Calculations on CaZn3Ga2 [Immm] with r2SCAN yield an energy of formation of -0.26 eV/atom. Calculations on Os2OCl8 [C2/m] with r²SCAN+rVV10 yield a hole mass (along b) of 2.3 m_e, a hole mass (at 2° from c) of 5.6 m_e and a hole mass (at 2° from the normal to the bc plane) of 27 m_e. Calculations on triclinic C$_{12}$H$_{26}$Br$_2$N$_2$O$_2$ [P$\bar{1}$] with r²SCAN+rVV10 yield a field gradient Vzz (O) of -16.8 ×10²¹ V/m², a field gradient's asymmetry (O) of 0.87, a quadrupole coupling size (O) of 10.4 MHz, a highest NQR line (O) of 2.82 MHz, a field gradient Vzz (N) of 2.18 ×10²¹ V/m² and a field gradient's asymmetry (N) of 0.89. Calculations on trigonal copper germanium selenide [P31m] with r2SCAN yield a lattice constant a of 6.830 Å, a lattice constant c of 6.477 Å, a density of 5.541 g/cm³ and a mean distance to the nearest neighbour of 2.381 Å. When Cu2GeSe3 (tetragonal) is measured, the density is 5.57 g/cm³ (directly measured). Calculations on monoclinic Br$_4$FeMn [C2/m] with r²SCAN+U+rVV10 yield an electrons per atom (filled shells, Mn 3d) of 5.2, a band centre from the valence band top (filled shells, Mn 3d) of -3.34 eV, an electrons per atom (filled shells, Fe 3d) of 6.2, a band centre from the valence band top (filled shells, Fe 3d) of -3.77 eV, an electrons per atom (filled shells, Br 4p) of 5.6 and a band centre from the valence band top (filled shells, Br 4p) of -2.36 eV. With PBEsol, we obtain for chalcostibite CuSbS2 [Pnma] (at 8 GPa) a lowest optical phonon at the zone centre (negative if imaginary) of 21.19 cm⁻¹, a mean lattice thermal conductivity at 300 K of 4.058 W/(m K) and a mean lattice thermal conductivity at 300 K with a single isotope of each element of 4.077 W/(m K). In experiments on CuSbS2 (Pnma) at ambient pressure, the thermal conductivity is 1.5 W/(m K) (300 K). Calculations on orthorhombic As$_2$BaCu$_4$ [Cmmm] (at 5 GPa) with r2SCAN yield a lowest optical phonon at the zone centre (negative if imaginary) of 43.69 cm⁻¹. Calculations on orthorhombic germanium monoselenide with r2SCAN yield a volume of 24.8 Å³/atom. Experimentally, it has a volume of 22.57 Å³/atom (diffraction). With r²SCAN+rVV10 with HSE06 band edges, we obtain for Fm-3m YN(100) on Fm-3m HfO2(110) a valence offset (film less substrate) of 1.94 eV and a conduction offset (film less substrate) of -2.42 eV. Calculations on triclinic AlInSe$_3$TeZn [P1] with r2SCAN (remark: signs depend on the cell's orientation) yield a second-harmonic coefficient (d12) of 2.89 pm/V, a second-harmonic coefficient (d23) of -1.20 pm/V, a second-harmonic coefficient (d16) of 1.01 pm/V and a second-harmonic coefficient (d33) of -0.98 pm/V. With PET-OMat-S (machine-learned potential), we obtain for tetragonal Ca$_2$InSn [P4/mmm] a shear modulus (Hill average) of 28.02 GPa, a Young's modulus (Hill average) of 66.13 GPa, an elastic constant C11 of 61.73 GPa, an elastic constant C12 of 11.92 GPa, an elastic constant C13 of 22.15 GPa and an elastic constant C33 of 79.79 GPa. Calculations on BaAu2Si2 [P4/nmm] with r2SCAN yield an interband ε2 (3 eV) of 9.7 and an interband ε2 (5 eV) of 6.5. Calculations on CoNi [C2/m] with r2SCAN yield a mean interband ε2 from 800 to 2500 nm of 35. With r²SCAN-L, we obtain for hexagonal AuBi [P6$_3$/mmc] a volume of 26.2 Å³/atom. With r²SCAN+rVV10, we obtain for monoclinic Fr$_5$Se$_5$U [C2/m] a sizes of spin moments (with spin-orbit coupling, U) of 1.26 μB. Calculations on monoclinic BCHfZr$_2$ [C2/c] with PBEsol (remark: doubtful: it relaxed to a cell whose proportions differ from the given one's by over 8%) yield a density of states within about 0.4 eV of the Fermi level of 0.547 states/eV per atom, a shear modulus (Hill average) of 98.62 GPa, a Young's modulus (Hill average) of 244.1 GPa, a highest zone-centre vibration of the computed cell of 600.1 cm⁻¹, an energy of mixing from HfZr2C2 and HfZr2B2 in the Immm structure of -0.315 meV/atom and a Poisson's ratio (Hill average) of 0.237. Calculations on tetragonal IrV$_8$ [I4/mmm] with r2SCAN yield a magnetisation of 0.080 T and a spin polarisation at Fermi level of -10 %. Calculations on tetragonal Bi$_4$Hf$_5$ [I4/m] with HSE12s yield a calculated band gap of 0.00 eV. Calculations on arsenic dissolved at low concentration in monoclinic Cu$_6$Sn$_5$ with r2SCAN (remark: it replaces Sn; with a chemical potential of 0.0 eV for the replaced atom) yield a heat of solution from its element of 0.15 eV. Calculations on monoclinic osmium tetracarbonyl dichloride [C2/c] with r²SCAN+rVV10 yield a volume of 17.2 Å³/atom. When it is measured, the volume is 17.95 Å³/atom (diffraction). Calculations on monoclinic lithium tetrabromogallate [P2$_1$/c] with r²SCAN+rVV10 yield a bulk over shear modulus of 1.60, a longitudinal sound speed of 2.56 km/s, a transverse sound speed of 1.49 km/s, a mean sound speed of 1.65 km/s, a Debye temperature of 162 K and a minimum lattice thermal conductivity of 0.34 W/(m K). Calculations on tetragonal AGSe [P$\bar{4}$m2] (at 300 K) with r²SCAN+rVV10 yield a lattice thermal conductivity (a) of 1.4 W/(m K), a lattice thermal conductivity (b) of 1.4 W/(m K) and a lattice thermal conductivity (c) of 0.72 W/(m K). In experiments on AgGaSe2 (I-42d), the thermal conductivity is 1.1 W/(m K) (single crystal, in the basal plane) and the thermal conductivity is 1 W/(m K) (single crystal, along c). With r2SCAN, we obtain for monoclinic dimanganese nitride [C2/m] a shear modulus of 98.8 GPa, a Young's modulus of 226 GPa, a Poisson ratio of 0.15, a density of 6.21 g/cm³, a hydrostatic bulk modulus of 106 GPa and a universal anisotropy index of 0.18. When Mn2N (phase not stated) is measured, the density is 6.572 g/cm³ (X-ray density). With r2SCAN, we obtain for orthorhombic CrFe$_2$V$_3$ [Cmmm] (remark: metallic, and in good metals electrons carry most of the heat) a bulk over shear modulus of 1.11, a longitudinal sound speed of 5.77 km/s, a transverse sound speed of 3.69 km/s, a mean sound speed of 4.06 km/s, a Debye temperature of 517 K and a minimum lattice thermal conductivity of 1.3 W/(m K).